Calculated properties

Task: estimate the r²SCAN+rVV10 result for AgPd2Te4 [P2/m].
Answer: unscreened plasma energy of free electrons 3.44 eV, least unscreened plasma energy over polarisations 3.14 eV, lowest plasmon 16.26 eV, plasmonic quality −ε1/ε2 at 633 nm 0.47, sunlight absorbed by an opaque piece 38 % and daylight through a 10 nm film 26 %

Q: What does r2SCAN give for HoIr2Si2 [I4/mmm]?
A: The unscreened plasma energy of free electrons is 4.53 eV, the least unscreened plasma energy over polarisations is 3.92 eV, the lowest plasmon is 18.47 eV, the sunlight absorbed by an opaque piece is 47 %, the daylight through a 10 nm film is 32 % and the width of hyperbolic range is 0.00 eV.

Task: estimate the r2SCAN result for Cs2TlF6 [Fm-3m].
Answer: unscreened plasma energy of free electrons 0.63 eV, lowest plasmon 0.47 eV, width of clear window above plasmon 0.46 eV, sunlight absorbed by an opaque piece 85 %, daylight through a 10 nm film 66 % and mean interband ε2 from 800 to 2500 nm 1.0

Task: estimate the r2SCAN result for Mo2Cr3C2 [C2/m].
Answer: unscreened plasma energy of free electrons 3.59 eV, least unscreened plasma energy over polarisations 2.96 eV, lowest plasmon 12.05 eV, sunlight absorbed by an opaque piece 37 %, daylight through a 10 nm film 14 % and width of hyperbolic range 0.00 eV

Task: estimate the r2SCAN result for LaCoRuGa2 [I-4m2].
Answer: unscreened plasma energy of free electrons 2.17 eV, least unscreened plasma energy over polarisations 2.02 eV, lowest plasmon 13.76 eV, plasmonic quality −ε1/ε2 at 633 nm 0.15, sunlight absorbed by an opaque piece 44 % and daylight through a 10 nm film 29 %

Q: What does r2SCAN give for bcc indium?
A: The unscreened plasma energy of free electrons is 10.74 eV, the lowest plasmon is 10.95 eV, the plasmonic quality −ε1/ε2 at 633 nm is 3.6, the sunlight absorbed by an opaque piece is 9 %, the daylight through a 10 nm film is 15 % and the mean interband ε2 from 800 to 2500 nm is 41.
As measured, In (I4/mmm) has a plasma energy of 10.9 eV (unrestricted Drude plus two-Lorentz fit).

Task: estimate the r2SCAN result for Sr2PdPt3Al4 [P-4m2].
Answer: unscreened plasma energy of free electrons 4.61 eV, least unscreened plasma energy over polarisations 3.45 eV, lowest plasmon 12.16 eV, plasmonic quality −ε1/ε2 at 633 nm 0.82, sunlight absorbed by an opaque piece 31 % and daylight through a 10 nm film 34 %

Task: estimate the r2SCAN result for CaYSi3 [Cmcm].
Answer: unscreened plasma energy of free electrons 3.71 eV, least unscreened plasma energy over polarisations 3.10 eV, lowest plasmon 14.93 eV, plasmonic quality −ε1/ε2 at 633 nm 0.22, sunlight absorbed by an opaque piece 43 % and daylight through a 10 nm film 33 %

Q: What does r2SCAN give for Ca3Au7Ga4 [C2/m]?
A: The unscreened plasma energy of free electrons is 4.34 eV, the least unscreened plasma energy over polarisations is 3.98 eV, the lowest plasmon is 11.70 eV, the plasmonic quality −ε1/ε2 at 633 nm is 0.60, the sunlight absorbed by an opaque piece is 32 % and the daylight through a 10 nm film is 27 %.

Q: What does r2SCAN give for Ta5Fe4Ru [P4/mmm]?
A: The unscreened plasma energy of free electrons is 4.26 eV, the least unscreened plasma energy over polarisations is 3.32 eV, the lowest plasmon is 21.79 eV, the sunlight absorbed by an opaque piece is 43 %, the daylight through a 10 nm film is 18 % and the width of hyperbolic range is 0.00 eV.

Q: What does r2SCAN give for ordered Au3Ga0.5Al0.5 [I4/mmm]?
A: The unscreened plasma energy of free electrons is 7.59 eV, the least unscreened plasma energy over polarisations is 6.80 eV, the plasmonic quality −ε1/ε2 at 633 nm is 1.2, the sunlight absorbed by an opaque piece is 25 %, the daylight through a 10 nm film is 36 % and the width of hyperbolic range is 0.00 eV.

Q: What does r2SCAN give for Ti5Nb2Mo4 [P-1]?
A: The unscreened plasma energy of free electrons is 3.91 eV, the least unscreened plasma energy over polarisations is 3.64 eV, the lowest plasmon is 10.10 eV, the plasmonic quality −ε1/ε2 at 633 nm is 0.18, the sunlight absorbed by an opaque piece is 34 % and the daylight through a 10 nm film is 19 %.

Q: What does r2SCAN give for MgNiIn [Pnma]?
A: The unscreened plasma energy of free electrons is 4.45 eV, the least unscreened plasma energy over polarisations is 3.77 eV, the lowest plasmon is 12.40 eV, the plasmonic quality −ε1/ε2 at 633 nm is 0.51, the sunlight absorbed by an opaque piece is 39 % and the daylight through a 10 nm film is 35 %.

Q: What does r2SCAN give for SrAlSn3 [I4mm]?
A: The unscreened plasma energy of free electrons is 6.01 eV, the least unscreened plasma energy over polarisations is 1.68 eV, the lowest plasmon is 12.31 eV, the sunlight absorbed by an opaque piece is 37 %, the daylight through a 10 nm film is 20 % and the width of hyperbolic range is 0.70 eV.

Task: estimate the r2SCAN result for LaMg6Ag6 [Immm].
Answer: unscreened plasma energy of free electrons 4.02 eV, lowest plasmon 9.06 eV, plasmonic quality −ε1/ε2 at 633 nm 1.6, sunlight absorbed by an opaque piece 22 %, daylight through a 10 nm film 37 % and width of hyperbolic range 0.00 eV

Task: estimate the r2SCAN result for YScPd2Al4 [Amm2].
Answer: unscreened plasma energy of free electrons 3.83 eV, least unscreened plasma energy over polarisations 2.93 eV, lowest plasmon 15.05 eV, plasmonic quality −ε1/ε2 at 633 nm 0.15, sunlight absorbed by an opaque piece 43 % and daylight through a 10 nm film 25 %